First-principles data

Crystal & Space group & Functional & Result & lab value \\
\hline
C2Ti3 & P-3m1 & r2SCAN meta-GGA & lowest Γ-point phonon frequency excluding acoustic modes (imaginary reported as negative) 168.9 cm-1 & - \\
green phase BaCuO5Y2 & - & r2SCAN meta-GGA & average volume per atom 13.7 Å3/atom & volume 13.65 Å³/atom (diffraction) \\
4H-BaMn2O6Sr & - & r2SCAN+U and HSE06 & high-frequency relative permittivity 5.41; ionic dielectric constant 15.4; optical refractive index 2.33; birefringence magnitude 0.276; optical reflectivity at photon energies below Eg 0.159; clamped-ion polarisability 17.4 Å³ per formula unit & - \\
Ca2Ge3Ni4P & P4mm & r2SCAN meta-GGA & n(Ni 3d) per atom summed over filled states 8.9; occupied Ni 3d band center relative to the Fermi level -2.16 eV; n(Ge 4s) per atom summed over filled states 1.5; occupied Ge 4s band center relative to the Fermi level -9.17 eV; n(Ge 4p) per atom summed over filled states 3.3; occupied Ge 4p band center relative to the Fermi level -3.43 eV & - \\